We ran hybrid DFT (HSE06) on an O vacancy in rhombohedral ScEr3K4O8 (No. 166) (Wyckoff position 18h (0.16, 0.84, 0.56)) (remark: further charges may be stable; 4f levels left out) and found that its (1+/2+) double donor level above the valence band is 2.74 eV, its (1+/2+) double donor level below the conduction band is 2.76 eV, its (0/1+) donor level above the valence band is 4.20 eV and its (0/1+) donor level below the conduction band is 1.30 eV. We ran DFT (r2SCAN) on ErOs2Si2 (I4/mmm) and found that its volume is 16.4 A^3/atom. Experiment gives it a volume of 16.31 Å³/atom (diffraction). When orthorhombic Al2Ca3Ge3 (No. 63) is calculated with DFT (r2SCAN), the DOS at the Fermi level is 0.053 per eV per atom. When triclinic SrClF5 (No. 2) is calculated with PBE0, of the electrons alone, at long wavelengths, the n_max − n_min is 0.195 and the optical index n is 1.445. We ran PET-MAD-S 1.6 (machine-learned potential) on La2PdSi3 (Pmm2) (+1% biaxial strain in the (001) plane) and found that its lowest Γ-point phonon frequency excluding acoustic modes (imaginary reported as negative) is 72.30 cm-1. When neutral Bi on the Pd site (site 1 of 4) in tetragonal BiPd9Hf2 (No. 123) (24-atom supercell) is calculated with r²SCAN+SOC, the N(E) within ~0.4 eV of E_F is 0.294 states/eV per atom. When orthorhombic Ti3Pb7O20 (No. 65) is calculated with r²SCAN+U+rVV10, the ρ_calc is 8.29 g/cm³ and the density of states at the Fermi level is 0.028 per eV per atom. We ran DFT (r2SCAN) on tetragonal MoMgO4 (No. 141) and found that its Mo–O nearest-neighbor distance is 1.77 Å and its Mg–O nearest-neighbor distance is 2.04 Å. When hexagonal Fe3Nb2Ge (No. 194) is calculated with DFT (r2SCAN), the ρλ product along the least favorable axis is 25.4 ×10⁻¹⁶ Ω m². We ran r²SCAN+rVV10 on monoclinic BiY4As2Te (No. 10) and found that its ħω_p (intraband, unscreened) is 3.45 eV, its lowest unscreened intraband plasma energy over electric-field directions is 3.18 eV, its first (lowest) plasmon energy is 15.84 eV, its solar absorptivity of the opaque material is 64 %, its daylight transmittance of a 10 nm film is 45 % and its energy width ΔE of the hyperbolic window is 0.00 eV. We ran r²SCAN+rVV10 on monoclinic PdBa2P2 (No. 12) and found that its G is 29.5 GPa, its elastic modulus (E) is 75.8 GPa, its Poisson's ratio is 0.28, its ρ_calc is 5.56 g/cm³, its bulk modulus is 58.1 GPa and its universal anisotropic index is 0.26. When BaNi3P3 (Pm-3n) is calculated with DFT (r2SCAN), the EFG asymmetry (P) is 0.00.